formula, space group, system, theory, result, experimental value
Cc Cu2SiS3(010) on Pn-3m Cu2O(110), -, -, r2SCAN+rVV10, interface separation energy 0.807 J/m²; minimum distance across the interface d_min 2.18 Å; interface dipole 0.222 eV, -
ZnCo3Mn5Ta3, No. 156, -, DFT-LDA, net spin moment 0.0 μB per atom, -
UAgBa3S6, No. 167, -, r2SCAN+rVV10 and PBEsol+U, highest infrared-active longitudinal optical mode frequency 332 1/cm, -
Mo2NbGe6, No. 21, -, r2SCAN meta-GGA, density of states at the Fermi level 0.39 per eV per atom, -
Ag2AuZn6, C2/c, -, r2SCAN meta-GGA, Vzz(Ag) -3.76 ×10²¹ V/m²; EFG asymmetry parameter η at the Ag site 0.10, -
CrF3, No. 167, -, B3LYP, heat of formation -3.2 eV per atom, formation enthalpy = -265 kcal/mol (298.15 K)
Sc2In3Ga3N8, P3m1, -, PET-MAD-S 1.6 (machine-learned potential), volume per atom 14 Å³/atom, -
Gd2SiI2, No. 164, -, r2SCAN+rVV10 shifted to the HSE06 gap, long-wavelength refractive index 3.63; high-frequency dielectric constant 13.2; index of refraction n for 589 nm light 2.38; long-wavelength Δn 1.130; optical anisotropy Δn (589 nm) 1.619; direct absorption edge (α = 1 μm⁻¹) 0.68 eV, -
cubic Li2S, -, -, MS2, a-axis lattice constant 5.641 Å, "a = 5.71 Å (fluorite, X-ray diffraction)"
cubic MoSrO3, No. 221, (221) facet, r2SCAN meta-GGA, surface formation energy 1.5 J/m², -
ReNb2ZrS8, No. 156, +4.5% [1-100]/[11-20] shear strain, r2SCAN+D3(BJ), average nearest-neighbor distance 2.461 Å; shortest Zr–neighbor distance in the first coordination shell 2.514 Å; longest center-to-vertex distance in the Zr coordination polyhedron 2.541 Å, -
MoY2O6, No. 142, "neutral molybdenum vacancy, molybdenum-rich environment", r2SCAN meta-GGA, defect formation energy 11.0 eV, -
2H-MoS2, -, phosphorus on the sulfur site complexed with titanium on the molybdenum site, HSE06 hybrid DFT, total magnetic moment in charge state -1 0 Bohr magnetons; total magnetic moment in charge state -2 1 Bohr magnetons, -
In2ZnTi9, No. 123, -, r2SCAN meta-GGA, crystallographic density Dx 5.58 g/cc, -
LaYSbBi, No. 160, -, r2SCAN+D3(BJ)-ATM+SOC, calculated band gap Eg 0.0 eV, -
Sr8Ag2N, C2/m, -, r2SCAN+rVV10, net spin moment 0.1 μB per atom, -
Sn3S4Se2, No. 12, "isolated sheet, 1L nanosheet", r2SCAN+D3(BJ), cleavage energy Ecl 0.3 J/m², -
ZrSc2CaO6, No. 146, -, DFT (PBEsol), volume per atom 12 Å³/atom, -
Y3PdAg2, P4/mmm, at 1 GPa, PET-MAD-S 1.6 (machine-learned potential), softest optical mode frequency at q = 0 (negative if unstable) 56.88 1/cm, -
Cu4La4O4SeS3, No. 99, -, r2SCAN meta-GGA, αe 1.59; electron-polaron binding energy Eb 65 meV; electron polaron effective mass 0.87 m_e; hole Fröhlich coupling constant 2.04; binding energy of the hole polaron 84 meV; hole-polaron mass m_pol 1.6 m_e, -
ferruccite (NaBF4), Cmcm, -, DFT-LDA, volume per atom 11 Å³/atom, volume = 12.11 Å³/atom (diffraction)
BeNa2GeSe4, No. 82, -, r2SCAN meta-GGA, "hole eff. mass (ab plane) 1.0 m_e; c-axis hole mass mh,c 0.39 m_e", -
BaPd(SO4)2, C2/m, electrons, r2SCAN + SOC, S at carrier concentration 1e+18 cm⁻³ and T = 300 K -738 uV/K; S at carrier concentration 1e+19 cm⁻³ and T = 300 K -539 uV/K; S at carrier concentration 1e+20 cm⁻³ and T = 300 K -340 uV/K; S at carrier concentration 1e+21 cm⁻³ and T = 300 K -130 uV/K, -
HfZr2Co4As4, Pm, -, r2SCAN meta-GGA, unscreened plasma frequency 1.05 eV; root mean square (RMS) electron velocity on the Fermi surface 1.35 ×10⁵ m/s; ρ0λ product 69.0 ×10⁻¹⁶ Ω m²; minimum plasma energy ħω_p 0.53 eV; plasma frequency along the direction where it is highest 1.40 eV; figure of merit ρλ along the optimal transport axis 45.1 ×10⁻¹⁶ Ω m², -